| formula | symmetry | case | method | remark | result | experimental value |
|---|---|---|---|---|---|---|
| C2H5NS | P21/c | - | r²SCAN+rVV10 | - | mean electron mass 1.50 m_e | - |
| Ta2Pt3Se8 | Pbam | Eu on Pt's site, site 2a at 0 0 0 | r²SCAN with HSE06 band edges | - | transition level above valence band (+1/0) 0.71 eV; transition level below conduction band (+1/0) 0.46 eV | - |
| Y3Ru2Ge3 (yttrium ruthenium germanide) | Cmcm | - | DFT (r2SCAN) | - | colour CIELAB (L*) 72; colour CIELAB (a*) 1; colour CIELAB (b*) 0.00; colour CIELAB (C*) 1 | - |
| Ti2AgAl3 intermetallic | Cmmm | - | DFT-PBEsol | - | lowest optical phonon at the zone centre (negative if imaginary) 117.0 cm⁻¹ | - |
| BaCdOS | - | (11-20) film, about 8 Å thick (on the ordered crystal's own axes) | SG4 | - | electron affinity 2.3 eV | - |
| Sc2InC | P63/mmc | - | DFT (r2SCAN) | - | shear modulus 61.4 GPa; Young's modulus 150 GPa; Poisson ratio 0.22; density 4.85 g/cm³; hydrostatic bulk modulus 90.1 GPa; universal anisotropy index 0.29 | - |
| NbNiSn | F-43m | at 1.5 GPa | DFT (LDA) | - | density of states within about 0.2 eV of the Fermi level 1.209 states/eV per atom; mean Fermi velocity 2.340 10⁵ m/s | - |
| Mo4NiCuAl10 intermetallic | Pmmm | neutral Mo vacancy (site 2 of 3), 32-atom cell | DFT (r2SCAN) | - | density of states within about 0.4 eV of the Fermi level 0.352 states/eV per atom | - |
| Zr2CoAs | Amm2 | - | DFT (r2SCAN) | - | energy of formation -0.8 eV/atom | - |
| Rb2NiBr5 | I4mm | - | r²SCAN+U+rVV10 shifted to the HSE06 gap | - | refractive index at long wavelengths 2.81; electronic permittivity 7.91; refractive index at 589 nm 1.22; birefringence at long wavelengths 0.956; birefringence at 589 nm 0.592; onset of direct absorption at 1 per μm 0.76 eV | - |
| Ge3SCl4 | Cc | - | r²SCAN+rVV10 | - | energy above hull 83 meV/atom; cohesive energy 3.28 eV/atom; density 3.08 g/cm³ | - |
| C | Fd-3m | S on C's site next to Si on C's site | DFT (r2SCAN) | - | binding energy (positive if they attract) (S_C(+2) + Si_C(0) → S_C–Si_C(+2)) -0.55 eV; binding energy (positive if they attract) (S_C(+1) + Si_C(0) → S_C–Si_C(+1)) -0.65 eV; binding energy (positive if they attract) (S_C(0) + Si_C(0) → S_C–Si_C(0)) -0.24 eV; binding energy (positive if they attract) (S_C(-1) + Si_C(0) → S_C–Si_C(-1)) -0.14 eV | - |
| Ru2CoNiAl4 intermetallic | P4/mmm | neutral Co vacancy, 32-atom cell, from the pure elements | OFR2 | doubtful: it includes the strain energy of another functional's geometry | defect formation energy 2.0 eV | - |
| FrH5I2O6F4 | P21/c | - | DFT (r2SCAN) | - | energy above hull 0.0 meV/atom; density 4.27 g/cm³; formation energy with spin-orbit coupling -1.218 eV/atom | - |
| Cu2SiTe2Se | Cmc21 | - | DFT (r2SCAN) | - | calculated least direct gap 0.65 eV; calculated band gap with spin-orbit coupling 0.48 eV | - |
| Nb4Rh4SbAs3 | P-43m | - | DFT-PBEsol | - | lowest optical phonon at the zone centre (negative if imaginary) 56.09 cm⁻¹ | - |
| CaAu2Ge2 (calcium gold germanide) | I4/mmm | - | DFT (r2SCAN) | - | plasma frequency 5.85 eV; rms Fermi velocity 9.81 ×10⁵ m/s; resistivity times mean free path 14.3 ×10⁻¹⁶ Ω m²; lowest plasma frequency 5.26 eV; highest plasma frequency 6.89 eV; resistivity times mean free path along best axis 10.9 ×10⁻¹⁶ Ω m² | - |
| Ba8ZnIn2 | C2/m | - | DFT (r2SCAN) | - | bulk modulus 14 GPa | - |
| Nd2NCl3(1 0 0) | Pbcn | top layer Cl, then Nd, from the bulk band edges | hybrid DFT (HSE06) | 4f levels left out | surface ionization energy 7.3 eV | - |
| Ag2PO3F (silver fluorophosphate) | C2/c | - | DFT (r2SCAN) | - | energy of formation -1.6 eV/atom | - |
| MgIr2Ga intermetallic | P4/mmm | - | DFT (r2SCAN) | - | volume 14 Å³/atom | - |
| Sr2Al6O11 | Pnnm | electrons | r²SCAN + spin-orbit coupling | - | Seebeck coefficient at 900 K (doping 1e+18 per cm³) -530 μV/K; Seebeck coefficient at 900 K (doping 1e+19 per cm³) -334 μV/K; Seebeck coefficient at 900 K (doping 1e+20 per cm³) -150 μV/K | - |
| Hf3Br2Cl4 | P3m1 | -2.25% biaxial strain in the (0001) plane, other dimensions held | r²SCAN+D3(BJ) | - | mean electron mass 0.52 m_e | - |
| Cd2Mn3SSe4 | R3m | - | MACE-MPA-0 (machine-learned potential) | not the ground state | shear modulus (Hill average) 13.56 GPa; Young's modulus (Hill average) 36.86 GPa; elastic constant C11 65.88 GPa; elastic constant C12 35.53 GPa; elastic constant C13 30.39 GPa; elastic constant C33 69.08 GPa | - |
| Cs2RaI4 | C2/m | - | r²SCAN + spin-orbit coupling | - | valence spin splitting 0.00 meV; valence spin splitting coefficient α 0.00 eV Å; conduction spin splitting 0.00 meV; conduction spin splitting coefficient α 0.00 eV Å | - |
| zinc orthosilicate-I | - | Mn-for-Si substitution | r²SCAN, against HSE06's band edges | - | defect's donor level, below the conduction-band bottom 2.41 eV; defect's acceptor level, above the valence-band top 3.46 eV; defect's deepest level, from the nearer band edge 2.41 eV; peak of the defect's emission 1.36 eV; defect's classical barrier to capture 0.44 eV | - |
| monoclinic yttrium sesquioxide | - | - | DFT (r2SCAN) | - | shear modulus 69.5 GPa; Young's modulus 181 GPa; Poisson ratio 0.30; density 5.45 g/cm³; hydrostatic bulk modulus 152 GPa; universal anisotropy index 0.88 | density = 5.43 g/cm³ (monoclinic), bulk modulus = 159 GPa (powder, pressure-volume equation of state); Y2O3 (Ia-3): shear modulus = 67 GPa; Y2O3 (bixbyite, Ia-3): Young's modulus = 175 GPa; Y2O3 (cubic, Ia-3): Poisson's ratio = 0.3 (293 to 1273 K) |
| Ga2PbBr6 | R3 | - | DFT (LDA) | - | volume 29 Å³/atom | - |
| ZnHgTe2 (zinc mercury telluride) | P3m1 | +3% biaxial strain in the (11-20) plane, other dimensions held | r²SCAN+SOC | - | energy relative to the unstrained cell 16.98 meV/atom; mean in-plane stress, positive in tension 2.678 GPa | - |
| NbV4Mo | F-43m | - | DFT (r2SCAN) | - | elastic constant (C11) 309 GPa; elastic constant (C12) 166 GPa; elastic constant (C44) 75.7 GPa | - |
| Ba5SrS6 (barium strontium sulfide) | C2/m | - | DFT (r2SCAN) | - | r2SCAN gap without the coupling 2.59 eV | - |
| CaGdAlO4 (calcium gadolinium aluminum oxide) | I4mm | - | r²SCAN shifted to the HSE06 gap | - | refractive index at 589 nm (across c) 1.94; refractive index at 589 nm (along c) 1.98 | CaGdAlO4 (I4/mmm): refractive index = 1.916 (at 1060 nm) |